OsUB4 (No. 65) was studied in DFT (r2SCAN), where its occupation n_2p per B atom equals 2.3 and its band center ε_2p − E_F of occupied B states equals -5.21 eV.
Within r2SCAN+rVV10 with HSE06 band edges, a tetragonal TiAl(110) contact on InSe(0001) [P6_3/mmc] (remark: this method failed a lab check: a barrier's change between two metals on one substrate) is found to have an n-type Schottky barrier height of 0.457 eV and a p-type Schottky barrier height of 0.664 eV.
Within r2SCAN+U, SrFeF6 (R-3m) is found to have a volume-normalised absorption cross-section of a small spherical particle in water over 400–700 nm of 7.3 μm²/μm³ and a volume-normalised absorption cross-section of a small spherical particle in water over 700–1350 nm of 8.4 μm²/μm³.
MnMgGe (No. 129) was studied in DFT (r2SCAN) (remark: without LO-TO splitting), where its ω_max(Γ) equals 258 cm-1.
SbSe2 (No. 12) was studied in r2SCAN+rVV10 and r2SCAN, where its frequency of the most intense Raman mode equals 216 cm-1, its percentage contribution of the strongest mode to the total integrated Raman intensity equals 54, its absolute Raman efficiency of the dominant peak equals 21000 ×10⁻⁹ per cm per sr, its Raman efficiency (total) equals 39000 ×10⁻⁹ per cm per sr and its mean optical dielectric constant equals 12.00.
Within hybrid DFT (HSE06), FeCuP2O7 (No. 1) is found to have a calculated band gap of 0.72 eV.
Within DFT (r2SCAN), Y3GaO6 (Cmc21) is found to have a C44 of 60.8 GPa, a C55 of 54.0 GPa and a C66 of 50.3 GPa.
Within r2SCAN+rVV10, hexagonal PdTe(10-10) covered by hexagonal Mg(0001) is found to have a work of separation per unit area of 1.40 J/m2, a shortest film–substrate distance of 2.55 Å and a ΔΦ (Mg relative to PdTe) of -1.09 eV.
Within r2SCAN+rVV10, Ag3RuCl7 (Cm) is found to have a magnetisation μ_0M of 0.095 T and a spin polarization P at the Fermi energy of -99 %.
CdMg2TeSe2 (No. 4) was studied in r2SCAN+D3(BJ)-ATM, where its formation energy per atom equals -1.09 eV per atom.
Au3SnP7 (P21/m) was studied in DFT (r2SCAN), where its hull distance equals 0.0 meV atom⁻¹, its cohesive energy E_c equals 3.52 eV per atom, its theoretical density equals 7.19 g/cm^3 and its energy of formation including the spin-orbit interaction equals -0.149 eV per atom.
Within r2SCAN+rVV10, C18H13N3 (No. 2) is found to have an electron density-of-states effective mass of 7.7 m₀, a 300 K effective density of conduction-band states N_C of 5.3e+20 cm^-3, a splitting between the lowest and second-lowest conduction bands of 0.02 eV, a hole mass of 4.9 m₀, a valence-band density-of-states effective mass of 5.9 m₀ and an effective density of states at the valence band edge at room temperature of 3.6e+20 cm^-3.
P-type carriers in La3SbN2 (No. 59) was studied in r2SCAN + SOC (remark: The undoped crystal's own electrons and holes change the coefficient by 10 μV/K or more up to 10¹⁸ per cm³ at 300 K, up to 10¹⁹ at 600 K and up to 10²⁰ at 900 K, and the second set's often at heavier doping and lower temperature too. Those values hang on the gap, and on giving electrons and holes the same relaxation time. r2SCAN usually makes a gap too narrow. HSE06 gives these bands a gap of 0.25 eV), where its thermopower at 900 K for a doping level of 1e+18 cm⁻³ equals 30 μV K⁻¹, its thermopower at 900 K for a doping level of 1e+19 cm⁻³ equals 84 μV K⁻¹, its thermopower at 900 K for a doping level of 1e+20 cm⁻³ equals 166 μV K⁻¹ and its thermopower at 900 K for a doping level of 1e+21 cm⁻³ equals 33 μV K⁻¹.
Sn3V2Se10 (No. 164) (at 4 GPa) was studied in rVV10, where its density of states within about 0.4 eV of the Fermi energy equals 0.458 states/eV per atom, its spin polarization ratio near the Fermi energy equals 65.75 % and its highest spin moment of any atom equals 1.406 μB.
The calcium self-interstitial in SnCa6O8 (No. 225) was studied in hybrid DFT (HSE06) (remark: further charges may be stable), where its charge-state transition level (0/+2) referenced to the VBM equals 4.33 eV and its charge-state transition level (0/+2) under the CBM equals 0.58 eV.
C24H20BNa (I-42m) was studied in DFT (r2SCAN), where its NLO coefficient d_powder equals 0.22 pm/V, its max. d_SHG (all polarizations parallel) equals 0.30 pm/V and its Miller coefficient equals 0.038 pm/V.
TaAg2KSe4 (No. 40) was studied in r2SCAN+rVV10, where its hull distance equals 18 meV atom⁻¹, its cohesive energy E_c equals 4.03 eV per atom, its theoretical density equals 5.35 g/cm^3 and its energy of formation including the spin-orbit interaction equals -0.729 eV per atom.
Ba2CoBr6 (P21/c) was studied in r2SCAN+U+rVV10, where its Co NQCC (absolute value) equals 81.9 MHz and its position of the highest-frequency peak in the cobalt NQR spectrum equals 17.5 MHz.
LuAgSn (P63mc) was studied in DFT (r2SCAN), where its principal EFG component V_zz at the Sn site equals 5.15 ×10²¹ V/m² and its (V_xx − V_yy)/V_zz at the Sn site equals 0.00.
Within DFT (r2SCAN), CuAlW2O8 (P2/c) is found to have a hull distance of 37 meV atom⁻¹, a cohesive energy E_c of 6.11 eV per atom, a theoretical density of 7.82 g/cm^3 and an energy of formation including the spin-orbit interaction of -2.258 eV per atom.
CoF3 (No. 88) was studied in r2SCAN+U, where its calculated minimum direct band gap equals 2.28 eV.
Within r2SCAN+U, MnNiBi2O6 (No. 15) is found to have an occupation n_3d per Mn atom of 4.8, a Mn 3d-band center vs. VBM (occupied states) of -4.17 eV, an occupation n_2p per O atom of 5.0 and an O 2p-band center vs. VBM (occupied states) of -2.98 eV.
Within DFT (PBEsol), Ba2AlNi3Ge4 (C222) is found to have a density of states within about 0.4 eV of the Fermi energy of 0.599 states/eV per atom and a frequency of the highest optical mode at Γ in the computed cell of 309.2 cm-1.
Within hybrid DFT (HSE06), the (10-11) surface of BaSrSeS (R3m) (ending in half a plane of Ba over Se, from the bulk band edges) is found to have a surface ionization potential of 4.38 eV.
GaNbF8 (Cmmm) was studied in rev-vdW-DF2 (remark: doubtful: two programs disagree under rev-vdW-DF2), where its calculated band gap equals 3.36 eV.
Within r2SCAN+rVV10 shifted to the HSE06 gap, PaYSr2P4 (No. 10) is found to have a static refractive index n(0) of 3.36, an electronic dielectric constant of 11.3, a 589 nm refractive index of 3.61, a long-wavelength birefringence of 0.251, a Δn(589 nm) of 0.439 and a direct absorption onset at α = 1 μm⁻¹ of 0.96 eV.
Within DFT (r2SCAN), HgMgS2 (No. 160) is found to have a root-mean-square displacement of Mg along one axis at 298 K of 0.128 Å, a root-mean-square displacement of Hg along one axis at 298 K of 0.178 Å and a root-mean-square displacement of S along one axis at 298 K of 0.129 Å.
Within r2SCAN+rVV10, CdBaS2 (No. 62) is found to have a C11 of 77.2 GPa, a C12 of 30.6 GPa, a C13 of 25.3 GPa, a C22 of 97.4 GPa, a C23 of 38.3 GPa and a C33 of 69.9 GPa.
In experiments on Ti2O3 (R-3c), the electronic permittivity is 27.7 (along c, IR reflectance oscillator fit). Ti2O3 (No. 15) was studied in r2SCAN+U with independent particles and r2SCAN+U's gap, where its polarization anisotropy of the absorption onset equals 0.14 eV, its ion-clamped dielectric constant within the independent-particle approximation (IPA) equals 6.86, its optical absorption coefficient α at 589 nm equals 17.07 per μm and its photovoltaic efficiency limit for an absorber thickness of 50 nm equals 14.9 %.
ZnFrAs (No. 187) was studied in hybrid DFT (HSE06), where its formation energy per atom equals -0.45 eV per atom.
Experimentally, Cu (Fm-3m) has a plasma energy of 8.9 eV and an electron–phonon coupling constant of 0.13 (average over Fermi surface). Within DFT (r2SCAN), fcc Cu is found to have a plasma frequency ω_p of 9.3 eV, a Fermi-surface rms of the electron group velocity of 1.15 ×10⁶ m/s, a DOS at E_F summed over both spin channels of 0.29 per eV per atom, a λ of 0.13, a λ_tr of 0.13 and a λ_tr-weighted median phonon energy of 19 meV.
When InP (F-43m) is measured, the volume is 25.41 Å³/atom (diffraction). InP (No. 136) was studied in GFN1-xTB (tight binding), where its average volume per atom equals 28.3 Å³/atom.